DFT results

We ran r²SCAN+rVV10 on Ba3SrZn2 (space group P4mm, No. 99) (remark: metallic, and in good metals electrons carry most of the heat) and found that its B/G is 1.53, its longitudinal acoustic velocity is 2.67 km s⁻¹, its transverse acoustic velocity is 1.58 km s⁻¹, its mean acoustic wave velocity is 1.75 km s⁻¹, its TD is 151 K and its κ_min is 0.27 W/m-K.
When t-lanthanum niobate is calculated with r²SCAN+SOC, the calculated electronic band gap is 4.67 eV. In the lab, LaNbO4 (C2/c) shows an optical gap of 4.35 eV (from a fit that allows for excitons, at an unstated temperature, by diffuse reflectance, on a powder).
When Mg8In2Bi (space group C2/m, No. 12) is calculated with r²SCAN, the calculated electronic band gap is 0.00 eV.
We ran r²SCAN+U on the (001) surface of BaV2(P2O7)2 (space group P-1) (ending in O over PO) and found that its magnetic moment within the atomic spheres of the uppermost V atoms is 1.54 μB.
When YCo2BP (space group I4mm) is calculated with r²SCAN, the volume is 12.7 Å3/atom.
We ran r²SCAN on the (001) surface plane of Mg14CdZnO16 (space group Pmmm, No. 47) (Mg4O4 termination above Mg4O4 and Mg4O4, from the bulk band edges) and found that its surface electron affinity (EA) is 0.87 eV.
When Mn3InSb5 (space group P6/mmm, No. 191) is calculated with r²SCAN, the In quadrupolar coupling constant CQ (absolute value) is 51.1 MHz and the highest-frequency In NQR line is 8.51 MHz.
We ran HSE06+SOC on Ca3As2P (space group P-62m, No. 189) and found that its undoped a-axis Seebeck coefficient at 300 K is 496 μV K⁻¹, its undoped a-axis Seebeck coefficient at 600 K is 352 μV K⁻¹, its undoped a-axis Seebeck coefficient at 900 K is 316 μV K⁻¹, its Sc (undoped, 300 K) is -620 μV K⁻¹, its Sc (undoped, 600 K) is -409 μV K⁻¹ and its Sc (undoped, 900 K) is -333 μV K⁻¹.
When SrCd2Ga2 (space group I4/mmm, No. 139) is calculated with r²SCAN, the bare Drude plasma energy is 5.68 eV, the unscreened plasma energy (minimum over polarisation directions) is 5.11 eV, the lowest plasmon frequency is 10.69 eV, the solar-weighted absorptance of an optically thick sample is 42 %, the luminous transmittance T_lum for a 10 nm thin film is 24 % and the hyperbolic bandwidth is 0.00 eV.
We ran r²SCAN+rVV10 on Sb2Se (space group P21/m) and found that its E_form is -0.09 eV atom⁻¹.
When KNpF8 (space group P4/nmm) is calculated with HSE, the calculated electronic band gap is 3.42 eV.
When InAlAs2 (space group P3m1) (-3% biaxial strain in the (11-20) plane) is calculated with GGA-PBEsol, the lowest q = 0 optical phonon frequency ν_opt (minus sign if imaginary) is 44.15 cm^-1.
We ran PET-OMat-S (machine-learned potential) on Sn3Te2Se (space group R32) and found that its lowest q = 0 optical phonon frequency ν_opt (minus sign if imaginary) is -86.62 cm^-1.
We ran r²SCAN+rVV10 on the Os(0001)/1L-α-In2Se3 (tetrahedral In down) contact (remark: the sheet didn't stay whole) and found that its unrelaxed interfacial cleavage energy is 2.47 J/m^2, its vertical distance between the monolayer and the surface is 2.23 Å, its contact work function is 5.51 eV and its ΔE_vac on adding the sheet is -0.180 eV.
We ran r²SCAN+rVV10 on CdInAlS4 (space group I-4, No. 82) and found that its modulus of rigidity is 18 GPa and its modulus of elasticity is 47 GPa.
When MoCu (space group Pmma) is calculated with RPA@r²SCAN, the E_form is 0.26 eV atom⁻¹.
We ran r²SCAN+U on FeThF6 (space group I4/mmm, No. 139) and found that its distance between the nearest iron and fluorine atoms is 2.02 Å and its distance between the nearest thorium and fluorine atoms is 2.22 Å.
When Fe6AlGe (space group P4/mmm, No. 123) is calculated with r²SCAN, the E_form is -0.10 eV atom⁻¹.
When Ti3ReNi2 (space group P4/mmm, No. 123) (under uniaxial strain of -1.5% in the [100] direction) is calculated with GGA-PBEsol, the average DOS within approximately ±0.2 eV of the Fermi level is 1.024 states/eV per atom, the E(ε) − E(0) is 1.701 meV atom⁻¹ and the uniaxial stress σ (positive in tension) is -3.070 GPa.
When a N atom occupying an O lattice site in Na4MgTeO6 (space group C2, No. 5) (4c lattice site at (0.2, 0.65, 0.71) in reduced coordinates) is calculated with r²SCAN with HSE06 band edges, the transition level ε(0/+) measured from the VBM is 1.36 eV, the transition level ε(0/+) measured down from the CBM is 3.24 eV, the transition level ε(−/0) measured from the VBM is 3.02 eV and the transition level ε(−/0) measured down from the CBM is 1.58 eV.
When BaCoRhO6 (space group P1, No. 1) is calculated with r²SCAN+U, the C24 is -0.5 GPa, the C25 is -16.0 GPa, the C26 is -2.9 GPa, the C34 is 0.4 GPa, the C35 is 0.5 GPa and the C36 is 0.5 GPa.
We ran r²SCAN on Sc4Ni6SiGe (space group P-3m1) (-0.8% uniaxial strain along [11-20]) and found that its volume is 13.8 Å3/atom.
We ran r²SCAN+SOC on Ba5TeSe4 (space group Immm) and found that its Seebeck coefficient α at 900 K without doping is -584 μV K⁻¹.
When Er3Si5 on Si(111), with segregated Sn is calculated with r²SCAN with HSE06 band edges (remark: this method failed its lab check; 4f levels left out), the ΦBn is 0.15 eV and the ΦBp is 0.96 eV.